YNi4Rh (No. 65) / r2SCAN meta-GGA / zz component of the Y electric-field-gradient tensor in its principal axis system 6.06 ×10²¹ V/m² / quadrupole asymmetry parameter for yttrium 0.42 / zz component of the Rh electric-field-gradient tensor in its principal axis system -5.31 ×10²¹ V/m² / quadrupole asymmetry parameter for rhodium 0.68
CuSbS2(001) covered by Nb(110) / r2SCAN+rVV10 / minimum atom–atom distance between film and substrate 2.40 Å / interface dipole barrier -0.417 eV
VCu7 (No. 225) / HISS / mean atomic volume 12.7 Å³/atom
Pd12InBi3 (P4/mmm) / r2SCAN meta-GGA / electronic density of states N(E_F) with SO coupling 0.45 per eV per atom
Rh3Ir2 (No. 11) / r2SCAN meta-GGA / interband contribution to ε_2 at 0.5 eV 157 / interband contribution to ε_2 at 0.75 eV 77 / interband contribution to ε_2 at 1 eV 55 / interband contribution to ε_2 at 1.25 eV 50 / interband contribution to ε_2 at 1.5 eV 48 / interband contribution to ε_2 at 2 eV 36
MgVO3 (No. 63), 600 K / r2SCAN+U / a-axis lattice thermal conductivity of a single 100 nm grain 4.3 W m-1 K-1 / b-axis lattice thermal conductivity of a single 100 nm grain 3.3 W m-1 K-1 / c-axis lattice thermal conductivity of a single 100 nm grain 5.0 W m-1 K-1
Li2BaCaSb2 (P-3m1) / DFT-LDA / theoretical bandgap 0.17 eV
MgRhZn4 (No. 51) / r2SCAN meta-GGA / ΔH_f -0.23 eV atom⁻¹
InGaAs (In fraction 0.0625)/InGaAs (In fraction 0.25) heterojunction, coherently strained to (001)-oriented In0.0625Ga0.9375As / HSE06 + spin-orbit coupling / CBO (In0.25Ga0.75As relative to In0.0625Ga0.9375As) -0.157 eV / VBO (In0.0625Ga0.9375As relative to In0.25Ga0.75As) -0.0811 eV / theoretical bandgap of In0.0625Ga0.9375As 1.17 eV / theoretical bandgap of In0.25Ga0.75As 0.932 eV
SrIn2F6 (No. 15) / r2SCAN meta-GGA (remark: elastically unstable) / elastic stiffness constant C44 -3.9 GPa / elastic stiffness constant C55 21.4 GPa / elastic stiffness constant C66 14.0 GPa / elastic stiffness constant C15 8.5 GPa / elastic stiffness constant C25 -7.1 GPa / elastic stiffness constant C35 7.3 GPa
CdMg4S2Se3 (No. 160) / PET-OMAD-S (machine-learned potential) / ΔH_f -1.14 eV atom⁻¹
YCuIn5 (No. 123) / r2SCAN meta-GGA / mean atomic volume 23.1 Å³/atom
MgCdSe2 (No. 26), 300 K / r2SCAN+rVV10 / lattice thermal conductivity (κ_l) along [100] 6.0 W m-1 K-1 / lattice thermal conductivity κ_l in the b direction 4.7 W m-1 K-1 / lattice part of the thermal conductivity along c 5.0 W m-1 K-1
MnSb2O6 (manganese antimonate) (No. 162) / r2SCAN meta-GGA / highest magnetic moment on any atom 4.32 Bohr magnetons / magnetization 0.00 T / lowest energy among non-FM spin configurations, referenced to FM -7 meV per magnetic atom; vs expt.: saturation moment per atom 0.5444 μB (powder, in a saturating field, 2.4 K, pulsed-field magnetisation up to 25 T); MnSb2O6 (P321): ordered moment 4.12 μB (for Mn, 6 K, neutron powder diffraction)
Sr4GeTeI2 (P2/m) / r2SCAN+rVV10 / average electron effective mass 0.38 m0
NH4Cu2F5·NH3 (No. 9) / r2SCAN+rVV10 / highest magnetic moment on any atom 0.76 Bohr magnetons / magnetization 0.00 T / lowest energy among non-FM spin configurations, referenced to FM -56 meV per magnetic atom
HgGa4P4Te (No. 160) / GAM / ΔH_f -0.18 eV atom⁻¹
CoInSb (No. 216) / HSE06 hybrid DFT / ΔH_f 0.11 eV atom⁻¹
Ba5Si2N6 (No. 19), point defect Si_i / r2SCAN with HSE06 band edges / (1+/0) charge transition level above the VBM 1.79 eV / (1+/0) charge transition level below the CBM 0.69 eV
PtS2Cl2 (No. 12) / r2SCAN+rVV10 shifted to the HSE06 gap / theoretical optical absorption onset relative to E_g 0.01 eV / photon energy hν at the 10 per micron onset of direct absorption 1.93 eV / photovoltaic efficiency limit of a 0.5 μm film from direct optical transitions 32.4 %
BaSr3Bi2O (I4mm), at 300 K / r2SCAN+rVV10 / cubic-to-harmonic force ratio in percent at classical thermal displacements 17 / percentage of the inverse lifetime of heat-carrying phonons due to four-phonon collisions 9 / wave-like tunneling share of κ_L in percent 4
KV2IO8 (No. 12) / r2SCAN shifted to the HSE06 gap / theoretical optical absorption onset relative to E_g 0.45 eV / photon energy hν at the 10 per micron onset of direct absorption 2.99 eV / direct absorption coefficient at 589 nm 0.00 per μm / photovoltaic efficiency limit of a 0.5 μm film from direct optical transitions 4.2 %
Mn2FeAl (No. 44), (112) surface plane / r2SCAN meta-GGA (remark: on the second side of (112), nearest to Fe and Mn) / r2SCAN E_act for NH3_ads dissociation 0.76 eV / r²SCAN barrier height E_b for dissociative chemisorption of gaseous NH3 0.04 eV / E_FS(NH3 dissociation, adjacent fragments, r²SCAN) -1.11 eV / r2SCAN transition-state energy for NH3 dissociation 0.04 eV
Tl2MgNpS4 (No. 10) / r2SCAN+rVV10 / mean atomic volume 24.5 Å³/atom